Computed values

With r2SCAN+rVV10, we obtain for MgZn2S3 (No. 36) a density of 3.41 g/cm³, an energy above competing phases of 28 meV/atom and a cohesive energy of 3.59 eV/atom.

Experimentally, Ge2SeS (alloy, Pnma) has a band gap of 1.28 eV (optical absorption). Calculations on Ge2SeS (No. 11) with HSE06 yield a calculated band gap of 1.54 eV.